DFT-PBE predicts that rhombohedral CdPtF6 [R-3m, no. 166] has a calculated smallest direct gap of 2.386 eV.

DFT-PBE gives zinc-blende ZnSe (+2% biaxial strain parallel to (111)) a calculated smallest direct gap of 0.900 eV. In experiments on unstrained ZnSe (F-43m), the band gap is 2.58 eV (298 K).

DFT (LDA) predicts that rock-salt strontium monosulfide [Fm-3m, no. 225] ([111] axis strained uniaxially by -1.2%) has a calculated smallest direct gap of 2.578 eV. As measured, unstrained SrS (NaCl structure, Fm-3m) has a smallest direct gap of 4.83 eV (2 K, at X).

DFT-PBEsol gives FeAs2 [Pnnm] a calculated smallest direct gap of 0.462 eV.

LDA (VWN) gives orthorhombic lead monoselenide (PbSe) [Cmcm, no. 63] a calculated smallest direct gap of 0.645 eV. Measurements on PbSe (rocksalt, Fm-3m) find a smallest direct gap of 0.29 eV (300 K).

HSE06@PBE predicts that stishovite (silicon(IV) oxide) [P4_2/mnm, no. 136] has a calculated smallest direct gap of 7.540 eV. When it is measured, the optical gap is 8.75 eV (single crystal, 290 K, optical absorption threshold).

GW (G0W0@PBE) predicts that trigonal ordered Mg0.5Zn0.5Te [P3m1, no. 156] has a calculated smallest direct gap of 2.154 eV.

GW (G0W0@PBEsol) gives wurtzite zinc monosulfide [P6_3mc, no. 186] (at 4 GPa) a calculated smallest direct gap of 3.639 eV. In the lab, ZnS (2H, P63mc) at ambient pressure shows a band gap of 3.91 eV (2 K, gap at Gamma).

rev-vdW-DF2 gives 2H-MoSSe [P63mc] a calculated smallest direct gap of 1.552 eV.

HSE06+D3(BJ) gives cubic strontium difluoride [Fm-3m, no. 225] a calculated smallest direct gap of 9.236 eV.

mBJ predicts that monoclinic AgGaSSe [Cc, no. 9] has a calculated smallest direct gap of 1.816 eV. When AgGaSSe (alloy, I-42d) is measured, the band gap is 2.33 eV (nanostructure, UV-vis absorption edge extrapolation).

PBE0@PBE gives trigonal ordered ZnS0.5Te0.5 [P3m1, no. 156] (at 2 GPa) a calculated smallest direct gap of 1.880 eV.

HSE06@PBE gives the (11-20) face of rhombohedral K4ZnP2 [R-3m, no. 166] (5.7 Å thin film) a calculated smallest direct gap of 1.118 eV.

DFT-PBE predicts that trigonal magnesium monosulfide (MgS) [P3m1, no. 156] has a calculated smallest direct gap of 3.368 eV.

HSE03 predicts that PbCdSSe [R3m] has a calculated smallest direct gap of 1.374 eV.

r2SCAN+rVV10 gives rhombohedral ScYN2 [R3m, no. 160] a calculated smallest direct gap of 2.586 eV.

GW (G0W0@PBE) predicts that cubic carbon (C) [Fd-3m, no. 227] (+1.6% biaxial strain parallel to (001), zero out-of-plane strain) has a calculated smallest direct gap of 6.986 eV. When unstrained C (diamond, Fd-3m) is measured, the smallest direct gap is 7.3 eV (Γ25'v to Γ15c).

WC predicts that rhombohedral Au3AsS3 [R3c, no. 161] has a calculated smallest direct gap of 1.442 eV.

PBE0@PBE gives tetragonal GaAl2P3 [I-4m2, no. 119] ([001] axis strained uniaxially by -0.8%) (remark: doubtful: the k-mesh, or the interpolation on it, may be too coarse) a calculated smallest direct gap of 3.136 eV.

SCAN gives wurtzite carborundum (at 5 GPa) a calculated smallest direct gap of 4.534 eV. Experimentally, SiC (3C, F-43m) at ambient pressure has a smallest direct gap of 5.8 eV (X5v-X1c critical point transition, assigned with band calculation, reflectivity).

DFT-PBE predicts that hexagonal gallium mononitride (GaN) [P6_3/mmc, no. 194] has a calculated smallest direct gap of 1.166 eV. In experiments on GaN (2H, P63mc), the band gap is 3.44 eV (direct).

DFT-PBEsol gives CaCdMo2O8 [I-4] (-1% biaxial strain in the (100) plane) a calculated smallest direct gap of 2.662 eV.

HSE06@PBE gives monoclinic BAl5P6 [Cm, no. 8] a calculated smallest direct gap of 2.000 eV.

HSE06@PBE gives hexagonal NaSnN [P6_3mc, no. 186] a calculated smallest direct gap of 2.208 eV.